[r2SCAN] Sr12Sn4N3 in P4/mmm: theoretical band gap Eg = 0.00 eV
[HSE06+D3] HgI in I4/mmm, -3% biaxial strain in the (001) plane, other dimensions held: theoretical direct gap Eg,dir = 2.625 eV, strain energy = 4.567 meV/atom, avg. in-plane stress (+ = tension) = -0.779 GPa
[r2SCAN] Sc2NSe in R-3m: G = 93.8 GPa, E-modulus = 228 GPa, Poisson's ratio (μ) = 0.22, crystal density = 4.93 g/cm^3, bulk modulus = 134 GPa, A^U = 0.05
[r2SCAN] WMoSTe3 in P3m1, P_S (next to 3 Mo), 1 in 6 (remark: doubtful: it includes the strain energy of another functional's geometry): substitution energy = 1.30 eV
[HSE06 + SOC] monticellite (CaMgSiO4) in Pnma, electrons: thermopower S with 1e+18 carriers/cm³ at 300 K = -393 uV/K, thermopower S with 1e+19 carriers/cm³ at 300 K = -203 uV/K, thermopower S with 1e+20 carriers/cm³ at 300 K = -63 uV/K
[r2SCAN] CaNi6Cu6 in Immm: imaginary part of the interband dielectric function at 3 eV = 12, imaginary part of the interband dielectric function at 5 eV = 6.7
[r2SCAN+rVV10] CsCdIrBr6 in P312: number of electrons in occupied 5p states per Cs atom = 6.0, normalized first moment of the occupied Cs 5p projected density of states about the VBM = -7.72 eV, number of electrons in occupied 4d states per Cd atom = 10, normalized first moment of the occupied Cd 4d projected density of states about the VBM = -7.75 eV, number of electrons in occupied 5d states per Ir atom = 7.6, normalized first moment of the occupied Ir 5d projected density of states about the VBM = -2.00 eV
[r2SCAN+U] Ag3PuI2F6 in C2/m: electric field gradient (EFG) Vzz at iodine nuclei = 22.3 ×10²¹ V/m², quadrupole asymmetry parameter for iodine = 0.74, I quadrupolar coupling magnitude = 372 MHz, max. NQR freq. (I) = 103 MHz
[HSE06] MgZnO2 in C2/c: theoretical band gap Eg = 4.03 eV; vs experimental value: MgZnO2 (alloy, P63mc): band gap 4.5 eV (film)
[r2SCAN] Sr3Ni4Zn4 in I-43m: formation energy = -0.20 eV per atom
[the RPA on formation and cohesion (on r2SCAN's orbitals)] Tc2Al in I4/mmm: E_f (RPA) = -0.41 eV per atom, RPA atomization energy per atom = 6.10 eV per atom
[MACE-MPA-0 (machine-learned potential)] Ti2TaMo2 in R-3m: formation energy = -0.14 eV per atom
[r2SCAN with HSE06 band edges] AlPt in contact with a-ZrO2 (remark: a learned potential made the glass; doubtful): EF − Ev at the interface = 3.918 eV
[TM] TaCo2Al5 in I4/mmm, at 6 GPa: DOS within ~0.2 eV of EF = 0.163 states/eV per atom
[r2SCAN] Sr2YSbO6 in Fm-3m: average Bader volume per Sr atom = 17.7 Å^3, average Bader volume per Y atom = 11.4 Å^3, average Bader volume per Sb atom = 8.4 Å^3, average Bader volume per O atom = 14.7 Å^3
[r2SCAN] ErSi–Ge(110) interface: interfacial energy = -0.535 J m-2
[r2SCAN] U3Ru4Al12 in P6_3/mmc: magnitude of the U spin magnetic moment with spin-orbit coupling = 1.92 Bohr magnetons
[r2SCAN shifted to the HSE06 gap] GdWO4Cl in C2/m: photon energy hν at the 1 per micron onset of direct absorption = 5.25 eV, theoretical onset energy in excess of the band gap Eg = 0.67 eV, photon energy hν at the 10 per micron onset of direct absorption = 5.73 eV, direct optical absorption coefficient α at λ = 589 nm = 0.00 per μm, maximum theoretical PV efficiency for a 0.5-micrometer-thick absorber (direct absorption only) = 0.0 %
[r2SCAN] CdSeO4 in Pmn2_1: electron DOS effective mass = 0.35 m_0, effective density of states in the conduction band at 300 K = 5.3e+18 per cm³, energy difference between the first and second conduction bands = 2.63 eV, hole mass = 4.6 m_0, hole density-of-states effective mass = 7.6 m_0, VB effective density of states at 300 K = 5.3e+20 per cm³
[r2SCAN+rVV10] Mg2Al2Se5 in P-3m1: relative change in cell parameter a (%) for a relative volume change of 1% = 0.21, percent c-axis strain at 1% volumetric strain = 0.57
[HSE06 + SOC] Hg3CdS4 in I-42m, holes: thermopower S with 1e+18 carriers/cm³ at 600 K = 659 uV/K, thermopower S with 1e+19 carriers/cm³ at 600 K = 462 uV/K, thermopower S with 1e+20 carriers/cm³ at 600 K = 267 uV/K, thermopower S with 1e+21 carriers/cm³ at 600 K = 101 uV/K
[r2SCAN] Ag2InGa2 in C2/m: absorption cross section per unit volume of a small sphere in water from 400 to 700 nm = 8.8 μm²/μm³, absorption cross section per unit volume of a small sphere in water from 700 to 1350 nm = 3.3 μm²/μm³
[r2SCAN+rVV10] C11H10N2O5 in P-1: number of electrons in occupied 2p states per C atom = 2.6, normalized first moment of the occupied C 2p projected density of states about the VBM = -4.61 eV, number of electrons in occupied 1s states per H atom = 0.7, normalized first moment of the occupied H 1s projected density of states about the VBM = -5.38 eV, number of electrons in occupied 2p states per O atom = 4.5, normalized first moment of the occupied O 2p projected density of states about the VBM = -3.20 eV
[r2SCAN] Mo6Ru3PtN2 in R32: volume = 13.2 A^3/atom
[LDA] Rh2CoGe in I4/mmm: single-crystal elastic constant C12 = 189.8 GPa, single-crystal elastic constant C13 = 223.7 GPa, single-crystal elastic constant C33 = 341.5 GPa, single-crystal elastic constant C44 = 128.1 GPa, max. atomic spin moment ms = 1.460 Bohr magnetons, magneto-crystalline anisotropy energy per atom (positive values indicate an easy axis) = -0.163 meV/atom
[r2SCAN] IrO2–Si(001) interface: interfacial energy = -4.37 J m-2
[PBEsol] BaSrCa2Zn2N4 in Amm2: formation energy = -0.61 eV per atom
[r2SCAN] Zn2InAl2 in I4/mmm: G = 37.2 GPa, E-modulus = 94.4 GPa, Poisson's ratio (μ) = 0.27, crystal density = 5.44 g/cm^3, bulk modulus = 67.9 GPa, A^U = 0.67
[r2SCAN+U] triclinic CeP5O14: formation energy = -2.63 eV per atom
[HSE06] CaTeF6 in C2/m: theoretical minimum direct band gap = 5.76 eV, theoretical band gap with SOC = 5.40 eV, theoretical lowest direct energy gap with spin–orbit effects = 5.42 eV
[r2SCAN] K2Pb2O3 in I2_13: Fröhlich coupling constant α for electrons = 1.38, stabilisation energy of the electron polaron = 69 meV, polaron mass for electrons = 0.62 m_0, Fröhlich polaron coupling constant for holes = 1.08, hole polaron binding energy = 54 meV, hole effective mass including the polaron correction = 0.39 m_0
[r2SCAN] LaYS3 in Pnma, at 600 K: third-order anharmonic force in classically sampled thermal configurations as a percent of the harmonic force = 22, 4ph percentage of the scattering rate of heat-carrying modes = 10, off-diagonal contribution to lattice thermal conductivity in percent = 20